With r2SCAN, we obtain for Cu3Au12In [P4/mmm] a G of 18.6 GPa, a Young modulus of 53.6 GPa, a Poisson coefficient of 0.44, a ρ_calc of 16.6 g/cm3, a bulk modulus −V(∂P/∂V) of 147 GPa and an elastic anisotropy index Aᵁ of 0.36.
Calculations on hexagonal ReB2 [P63/mmc] with r2SCAN yield a G of 291 GPa, a Young modulus of 686 GPa, a Poisson coefficient of 0.18, a ρ_calc of 12.7 g/cm3, a bulk modulus −V(∂P/∂V) of 348 GPa and an elastic anisotropy index Aᵁ of 0.22. In the lab, ReB2 (P63/mmc) shows a shear modulus of 273 GPa (hexagonal ReB2 type, 295 K, resonant ultrasound spectroscopy), a Young's modulus of 661 GPa (hexagonal ReB2 type, 295 K, resonant ultrasound spectroscopy), a Poisson's ratio of 0.163 (polycrystal, 300 K, resonant ultrasound spectroscopy), a density of 12.669 g/cm³ (X-ray) and a bulk modulus of 334 GPa.